Reported measurements

Ba2Fe2S2OF2 (I4/mmm, Z = 2, diffraction) | experimental | unit cell volume 324.6 Å³
Sr4Bi3 (I-43d, 28 atoms per cell, single crystal, single-crystal X-ray diffraction) | experimental | unit cell volume 1031 Å³
YPdBi (half-Heusler (MgAgAs type), F-43m, 12 atoms per cell, single crystal, X-ray diffraction) | experimental | unit cell volume 291.4 Å³
Mg2GeO4 (spinel, Fd-3m, Z = 8, high-pressure phase) | experimental | unit cell volume 562.5 Å³
Sc2CdS4 (Fd-3m, Z = 8, experimental value from ICSD) | experimental | unit cell volume 1234 Å³
In2HgTe4 (I-4, 14 atoms per cell, diffraction) | experimental | unit cell volume 473.4 Å³
EuIn2P2 (hexagonal, P63/mmc, Z = 2, single crystal, 90 K) | experimental | unit cell volume 254 Å³
Ti2Mn (E9_3, Fd-3m, 96 atoms per cell) | experimental | unit cell volume 1447 Å³
K2MnV4O12 (P21/c, Z = 2, 293 K, diffraction) | experimental | unit cell volume 613 Å³
KCuCO3F (Pmc21, 14 atoms per cell, diffraction) | experimental | unit cell volume 180.2 Å³
MnSm3GaS7 (P63, Z = 2) | experimental | unit cell volume 504.9 Å³
RbTmS2 (R-3m, hexagonal axes, 12 atoms per cell) | experimental | unit cell volume 319.6 Å³
MgNi2 (C36, P63/mmc, 24 atoms per cell) | experimental | unit cell volume 315.6 Å³
Ir2P (antifluorite, Fm-3m, Z = 4) | experimental | unit cell volume 169.6 Å³
YbBr3 (R-3, hexagonal axes, 24 atoms per cell, powder X-ray diffraction) | experimental | unit cell volume 806.1 Å³
Rb2B3SbO8 (P21/c, 56 atoms per cell, 293 K, diffraction) | experimental | unit cell volume 737.2 Å³
Sb2Te (P-3m1, Z = 3) | experimental | unit cell volume 278.7 Å³
Pd3Ti (DO24, P63/mmc, Z = 4) | experimental | unit cell volume 233.9 Å³
NiSnZr (MgAgAs type, F-43m, 12 atoms per cell, X-ray powder diffraction) | experimental | unit cell volume 228.4 Å³
Sc3GaC (Pm-3m, Z = 1, powder) | experimental | unit cell volume 89.31 Å³
KH (fcc, Fm-3m, Z = 4) | experimental | unit cell volume 186 Å³
TaAl3 (D0_22, I4/mmm, Z = 2) | experimental | unit cell volume 126.9 Å³
K5Mo4O14F (C2/c, 96 atoms per cell, 293 K, diffraction) | experimental | unit cell volume 1596 Å³
Dy2Te4SO14 (P-1, Z = 2, 100 K, diffraction) | experimental | unit cell volume 599 Å³